[DFT (r2SCAN)] CoRh2Pt3 in P2_1/m: m(Co) = 2.31 μ_B
[hybrid DFT (HSE06)] CsNaCdS2 in I-4m2: compression modulus = 22 GPa
[hybrid DFT (HSE06)] Si7C in P-43m: calculated direct band gap = 0.57 eV, calculated band-gap energy (incl. SOC) = 0.19 eV, calculated smallest direct gap including spin–orbit coupling (SOC) = 0.55 eV
[r2SCAN with HSE06 band edges] SrBe2N2 in I4/mcm, Mn at the Be position (remark: further charges may be stable): transition level ε(+2/+1) measured from the VBM = 0.85 eV, transition level ε(+2/+1) measured down from the CBM = 2.22 eV, transition level ε(+1/0) measured from the VBM = 1.98 eV, transition level ε(+1/0) measured down from the CBM = 1.09 eV
[DFT (r2SCAN)] CaHf(BO3)2 in R-3: maximum phonon frequency = 1398 1/cm, highest LO phonon frequency at Γ = 1398 1/cm, average phonon wavenumber = 517 1/cm, equivalent Debye temperature for the first phonon frequency moment = 991 K, width of the widest forbidden frequency range between phonon bands = 240 1/cm, zero-point energy = 96.1 meV atom⁻¹
[DFT (r2SCAN)] SrGaNbO5 in C2/c: compression modulus = 115 GPa
[DFT (r2SCAN)] strontium zirconium trioxide in Pnma, +2% isotropic strain within the (001) plane: unit-cell edge length a = 5.956 Å, b-axis length = 8.373 Å, lattice parameter c = 5.702 Å, mass per unit volume = 5.299 g cm⁻³, mean nearest-neighbour distance = 2.197 Å, minimum distance from O to its nearest neighbors = 2.103 Å [measured: SrZrO3 (orthorhombic perovskite, Pnma): a = 5.796, b = 5.817, c = 8.205 Å (295 K, Pbnm setting, powder XRD, on the paper's own axes); unstrained SrZrO3 (Pnma): density 5.48 g/cm³]
[DFT (r2SCAN)] Ba16Hf15TeO48 in R3m: ΔE_f = -3.54 eV per atom
[DFT (r2SCAN)] AmB4O7 in Pmn2_1: spin splitting between the valence band edges = 5.02 eV, energy of the other spin channel's band edge above the conduction band minimum = 0.91 eV
[DFT (r2SCAN)] K2BaTa2O7 in I4/mmm, in the K2SrTa2O7 lattice: effective mass of electrons = 0.46 mₑ
[DFT (r2SCAN)] NiPt2S4 in Fd-3m: K/G = 2.14, speed of longitudinal sound waves = 5.16 km/s, transverse elastic wave velocity v_t = 2.77 km/s, average sound velocity = 3.09 km/s, characteristic Debye temperature Θ = 359 K, κ_L,min = 0.91 W/mK
[DFT (r2SCAN)] La4IrPd2 in C2/m: color coordinate L* = 75, CIE a* = 1, CIELAB yellow-blue coordinate b* = 6, C* value in CIELAB color space = 6
[DFT (r2SCAN)] V3SnC in Cmcm: compression modulus = 137 GPa
[DFT (r2SCAN)] low quartz (silicon(IV) oxide), defect pair of a Si vacancy and C at the Si position (remark: C_Si–v_Si(-2) has rearranged away from the named sites; the host may rearrange around C_Si–v_Si(-2); C_Si–v_Si(-2) may not be converged; C_Si–v_Si(-3) may not be converged; C_Si–v_Si can rearrange into a lower defect): transition level ε(-2/-3) measured from the VBM = 4.41 eV
[mBEEF] In2Al4P3As3 in P3m1: harmonic average of the effective mass of holes over crystal directions = 0.341 mₑ
[DFT (r2SCAN)] cubic strontium titanium trioxide in Pm-3m (remark: doubtful: it includes the strain energy of another functional's geometry): ΔE relative to P4mm = -0.140 meV atom⁻¹
[r2SCAN+SOC] Pd2P in Fm-3m: density of states N(E) averaged over approximately E_F ± 0.4 eV = 0.643 states/eV per atom
[DFT (r2SCAN)] La3RuPd2 in P4/mmm: energy width ΔE of the hyperbolic window = 0.00 eV, interband ε_2 averaged over 800–2500 nm = 31
[DFT (r2SCAN)] Mg8RhAg2 in Immm: compression modulus = 58 GPa
[DFT (r2SCAN)] Ti6Ru7Al16 in Fm-3m, (111) surface, ending in 3 Ti over 3 Al and, on the other side, ending in 3 Al over Al: γ_avg = 1.85 J m-2, directionally averaged mean tensile surface stress f = 1.4 N/m
[DFT (PBEsol)] Nb3WIr2Pt6 in Pmm2: ΔE_f = -0.61 eV per atom
[DFT (r2SCAN)] B19 MoIr in Pmma: RMS Fermi velocity v_F,rms = 6.38 10⁵ m/s, Drude plasma frequency for E ∥ a = 6.63 eV, plasma energy along the b direction = 7.34 eV, ħω_p,c = 6.56 eV
[r2SCAN+rVV10] MgHg2Cd2Se5 in I-4m2, (0 0 1) facet, terminated by a half layer of Hg, with Se and Hg beneath, from the bulk band edges: valence band maximum below the vacuum level = 5.51 eV
[r2SCAN+rVV10 shifted to the HSE06 gap] Rb2PbNpS4 in P2/m: n(0) = 2.35, ε_∞ = 5.53, n at 589 nm = 2.56, double refraction at long wavelengths = 0.253, double refraction for 589 nm light = 0.367, E_onset (direct absorption, α = 1/μm) = 1.96 eV